Calculated properties

## HfTi2Pd4Sb4 [Ama2]
PBEsol+DMFT results
calculated bandgap: 0.51 eV

## Cd5Se3Te2 [R3m]
mBEEF results
calculated bandgap: 0.75 eV
experiment: CdSe0.6Te0.4 (hexagonal, P63mc): band gap 1.55 eV (film, optical absorption)

## LaB6 (lanthanum hexaboride) [Pm-3m]
DFT-r2SCAN results
calculated bandgap: 0.00 eV

## MnAl12 [Im-3], -1.5% biaxial strain in the (001) plane
PBEsol+DMFT results
calculated bandgap: 0.00 eV